{"compound": "Ca2LaPt2PdPb3", "space_group": "Amm2", "method": "r²SCAN", "cell volume per atom [Å^3/atom]": 23.9}
{"compound": "Tl₂Cu₂SnS₄", "space_group": "Ibam", "method": "r2SCAN0", "cell volume per atom [Å^3/atom]": 23.1, "lab value": "volume 22.58 Å³/atom (175 K, diffraction)"}
{"compound": "Cs₂NbCl₂F₄", "space_group": "C2/m", "method": "r2SCAN+rVV10", "cell volume per atom [Å^3/atom]": 23.3}
{"compound": "Ti₃Ir₂Zn₂", "space_group": "Cmmm", "method": "r²SCAN", "cell volume per atom [Å^3/atom]": 14.9}